Calculated properties

Q: What does r²SCAN+U give for Hg4CoI10 [I-4]?
A: The volume per atom is 62 A^3/atom.

Task: estimate the r2SCAN result for beta-MoO3 [P21/c].
Answer: volume per atom 14 A^3/atom
In experiments on MoO3 (Pnma), the volume is 12.68 Å³/atom (diffraction).

Q: What does PBE0 give for β-LiAlH4?
A: The ΔHf is -0.2 eV atom⁻¹.
In experiments on LiAlH4 (P21/c), the formation enthalpy is -0.2009 eV/atom (298.15 K).

Task: estimate the r2SCAN result for La3AgGeSe7 [P63].
Answer: optical dielectric constant 7.88, lowest zone-centre optical mode frequency 34 1/cm and highest phonon frequency at Γ with the non-analytical term correction 304 1/cm

Q: What does r2SCAN give for Sr [Fm-3m]?
A: The volume per atom is 57 A^3/atom.
Experimentally, it has a volume of 56.32 Å³/atom (diffraction).

Task: estimate the r²SCAN linear response, mean field result for YbCrAs [P4/nmm].
Answer: molecular-field Néel point from a linear-response calculation 1779 K

Task: estimate the r2SCAN result for CsAlO2 [Fd-3m].
Answer: net magnetization 0.0 μB per atom

Q: What does PBE give for orthorhombic BaVS3 [Cmc21]?
A: The volume per atom is 22 A^3/atom.
Experiment gives it a volume of 21.73 Å³/atom (diffraction).

Q: What does PBE give for L12 ScGa3 (cell parameters taken from ScAl3)?
A: The D(E) averaged from about 0.2 eV below to about 0.2 eV above EF is 0.419 states/eV per atom and the ⟨vF⟩ is 6.951 10⁵ m/s.

Task: estimate the r2SCAN result for Cs2ZrSeCl4 [Immm].
Answer: static dielectric constant ε0 6

Task: estimate the r2SCAN result for YBiV2O8 [I-4] (remark: without LO-TO splitting).
Answer: ω_max(Γ) 836 1/cm

Task: estimate the GFN1-xTB (tight binding) result for ordered Ga1.5Al0.5O3 [Cm] (uniaxial strain ∥ [010]: -1%).
Answer: strain energy Es 0.538 meV/atom and stress along the uniaxial loading direction (positive for tension) -1.547 GPa